Computed values

Q: What does HSE06 give for Zr4SnC2Se (space group P-6m2) (-1.5% biaxial strain in the (0001) plane)?
A: The cell volume per atom is 17 Å3/atom.

Task: estimate the r2SCAN result for Ta₅P₃ (space group Pnma).
Answer: cell volume per atom 16 Å3/atom
In experiments on it, the volume is 15.42 Å³/atom (diffraction).

Task: estimate the PBEsol result for wurtzite BeS (space group P63mc).
Answer: cell volume per atom 14 Å3/atom

Task: estimate the HSE06 result for CdVO₃Cl (space group Pnma).
Answer: cell volume per atom 17 Å3/atom

Q: What does PBEsol give for ordered Cd₀.₅Hg₀.₂₅Mg₀.₂₅Te (space group Pmm2)?
A: The cell volume per atom is 34 Å3/atom.

Q: What does SevenNet-0 (machine-learned potential) give for Fe₂Sb₃ (space group R-3c) (remark: doubtful: it relaxed to a cell whose proportions differ from the given one's by over 8%)?
A: The cell volume per atom is 20 Å3/atom.

Task: estimate the r2SCAN result for RhSnF₆ (space group P-1).
Answer: cell volume per atom 14 Å3/atom

Task: estimate the PET-OMAD-S (machine-learned potential) result for NbVO5 (space group P4/nmm) (+1% uniaxial strain along [001]).
Answer: cell volume per atom 13 Å3/atom

Task: estimate the MACE-MPA-0 (machine-learned potential) result for MgAsP (space group C222) (2 + 2 superlattice).
Answer: cell volume per atom 23 Å3/atom

Task: estimate the PET-MAD-S 1.6 (machine-learned potential) result for Hg3Zn2Se5 (space group Cm) (+2% uniaxial strain along [100]).
Answer: cell volume per atom 27 Å3/atom

Q: What does PBEsol give for SrCuO₂ (space group Cmcm) (-1.2% uniaxial strain along [001])?
A: The cell volume per atom is 14 Å3/atom.

Task: estimate the r2SCAN result for LiBSe₂ (space group I-42d).
Answer: cell volume per atom 18 Å3/atom